r2SCAN+U run on BaLaCuCoO5 in P4mm finished: gap slope with pressure = 1.9 meV/GPa, calculated gap slope with log volume = -0.23 eV, calculated least direct gap slope with log volume = -0.20 eV, log moment slope with log volume = 0.18, hydrostatic bulk modulus = 123 GPa
r2SCAN+rVV10 run on triclinic C₁₀H₁₈AgN₃O₆ in P1̄, No. 2 finished: gap slope with pressure = -57.1 meV/GPa, calculated gap slope with log volume = 0.91 eV, calculated least direct gap slope with log volume = 0.91 eV, hydrostatic bulk modulus = 16.0 GPa
r2SCAN+rVV10 run on C9H16O in P31 finished: gap slope with pressure = 303 meV/GPa, calculated gap slope with log volume = -3.38 eV, calculated least direct gap slope with log volume = -3.49 eV, hydrostatic bulk modulus = 11.2 GPa
r2SCAN+rVV10 run on monoclinic Cd₃PI₂Br in Pm, No. 6 finished: gap slope with pressure = 8.7 meV/GPa, calculated gap slope with log volume = -0.16 eV, calculated least direct gap slope with log volume = -0.16 eV, hydrostatic bulk modulus = 18.5 GPa
r2SCAN+U run on cubic Cs₂KCeF₆ in Fm3̄m, No. 225 finished: gap slope with pressure = 50.5 meV/GPa, calculated gap slope with log volume = -1.59 eV, calculated least direct gap slope with log volume = -1.60 eV, log moment slope with log volume = -0.01, hydrostatic bulk modulus = 31.6 GPa
r2SCAN run on hexagonal SiP₂O₇ in P6₃/m, No. 176 finished: gap slope with pressure = 78.7 meV/GPa, calculated gap slope with log volume = -6.71 eV, calculated least direct gap slope with log volume = -6.71 eV, hydrostatic bulk modulus = 85.3 GPa
r2SCAN+U run on monoclinic AgMnO₂ in C2/m, No. 12 finished: gap slope with pressure = -21.4 meV/GPa, calculated gap slope with log volume = 2.33 eV, calculated least direct gap slope with log volume = 2.44 eV, log moment slope with log volume = 0.21, hydrostatic bulk modulus = 109 GPa
r2SCAN run on GaAlP2 in I-42d finished: gap slope with pressure = -21.0 meV/GPa, calculated gap slope with log volume = 1.87 eV, calculated least direct gap slope with log volume = 1.87 eV, hydrostatic bulk modulus = 89.3 GPa
r2SCAN+U run on α-MnO(OH) finished: gap slope with pressure = -27.6 meV/GPa, calculated gap slope with log volume = 2.49 eV, calculated least direct gap slope with log volume = 2.45 eV, log moment slope with log volume = 0.14, hydrostatic bulk modulus = 90.3 GPa [experiment: bulk modulus 84 GPa (powder, energy-dispersive XRD in a multi-anvil press)]
r2SCAN+rVV10 run on monoclinic C₁₀H₁₄N₂O₈P₂Zn₂ in P2₁/c, No. 14 finished: gap slope with pressure = -26.3 meV/GPa, calculated gap slope with log volume = 0.55 eV, calculated least direct gap slope with log volume = 0.54 eV, hydrostatic bulk modulus = 20.9 GPa
r2SCAN run on NaMg2TcN4 in Pmn21 finished: gap slope with pressure = 21.3 meV/GPa, calculated gap slope with log volume = -2.08 eV, calculated least direct gap slope with log volume = -2.06 eV, hydrostatic bulk modulus = 97.4 GPa
r2SCAN+rVV10 run on Lu2CdSe4 in Fd-3m finished: gap slope with pressure = -18.6 meV/GPa, calculated gap slope with log volume = 1.18 eV, calculated least direct gap slope with log volume = 1.18 eV, hydrostatic bulk modulus = 63.3 GPa
r2SCAN run on LuMoO4Cl in P-1 finished: gap slope with pressure = 21.3 meV/GPa, calculated gap slope with log volume = -1.53 eV, calculated least direct gap slope with log volume = -1.02 eV, hydrostatic bulk modulus = 71.7 GPa
r2SCAN+rVV10 run on hexagonal MoTeSe in P6₃mc, No. 186 finished: gap slope with pressure = -77.6 meV/GPa, calculated gap slope with log volume = 2.94 eV, calculated least direct gap slope with log volume = -0.87 eV, hydrostatic bulk modulus = 37.9 GPa
r2SCAN+U run on orthorhombic SrMoO₃ in Ibam, No. 72 finished: gap slope with pressure = -8.4 meV/GPa, calculated gap slope with log volume = 1.47 eV, log moment slope with log volume = 0.45, hydrostatic bulk modulus = 176 GPa
r2SCAN run on CaHf(PO4)2 in C2/m finished: gap slope with pressure = 1.9 meV/GPa, calculated gap slope with log volume = -0.12 eV, calculated least direct gap slope with log volume = -0.18 eV, hydrostatic bulk modulus = 63.1 GPa
r2SCAN run on rhombohedral LiZnF₃ in R3c, No. 161 finished: gap slope with pressure = 37.5 meV/GPa, calculated gap slope with log volume = -3.04 eV, calculated least direct gap slope with log volume = -3.04 eV, hydrostatic bulk modulus = 81.1 GPa
r2SCAN run on CsOsC3O3Cl3 in P21/c finished: gap slope with pressure = -118 meV/GPa, calculated gap slope with log volume = 0.82 eV, calculated least direct gap slope with log volume = 0.85 eV, hydrostatic bulk modulus = 6.9 GPa
r2SCAN run on rhombohedral Y₆NbO₁₂ in R3̄, No. 148 finished: gap slope with pressure = 2.9 meV/GPa, calculated gap slope with log volume = -0.47 eV, calculated least direct gap slope with log volume = -0.28 eV, log moment slope with log volume = 0.15, hydrostatic bulk modulus = 162 GPa
r2SCAN run on monoclinic CsBeH₃ in C2/m, No. 12 finished: gap slope with pressure = -72.0 meV/GPa, calculated gap slope with log volume = 0.93 eV, calculated least direct gap slope with log volume = 0.14 eV, hydrostatic bulk modulus = 13.0 GPa
r2SCAN run on trigonal Ca₃P₆O₆N₈ in P3̄, No. 147 finished: gap slope with pressure = 36.9 meV/GPa, calculated gap slope with log volume = -3.49 eV, calculated least direct gap slope with log volume = -3.55 eV, hydrostatic bulk modulus = 94.4 GPa
r2SCAN run on monoclinic La₂CuPtO₆ in P2₁/c, No. 14 finished: gap slope with pressure = -24.6 meV/GPa, calculated gap slope with log volume = 3.82 eV, calculated least direct gap slope with log volume = 0.27 eV, log moment slope with log volume = 0.09, hydrostatic bulk modulus = 156 GPa
r2SCAN run on cubic perovskite RbHgF₃ finished: gap slope with pressure = -9.4 meV/GPa, calculated gap slope with log volume = 0.57 eV, calculated least direct gap slope with log volume = -6.86 eV, hydrostatic bulk modulus = 60.5 GPa
r2SCAN+rVV10 run on orthorhombic CsPbPSe₄ in Pnma, No. 62 finished: gap slope with pressure = -81.1 meV/GPa, calculated gap slope with log volume = 1.49 eV, calculated least direct gap slope with log volume = 1.98 eV, hydrostatic bulk modulus = 18.4 GPa